* Pr(HPO$_3$)(H$_2$PO$_2$)·2H$_2$O [P2$_1$2$_1$2$_1$]: r2SCAN+rVV10 mean atomic volume 11.1 A^3/atom [measured: volume 11.59 Å³/atom (diffraction)]
* Hf-Mn-Ir compound Hf$_3$MnIr$_2$ [P4/mmm]: r2SCAN L* (CIELAB colour) 75, CIELAB a* (+ red, − green) 1, CIELAB yellow-blue coordinate b* -2, chroma (C*$_{ab}$) 2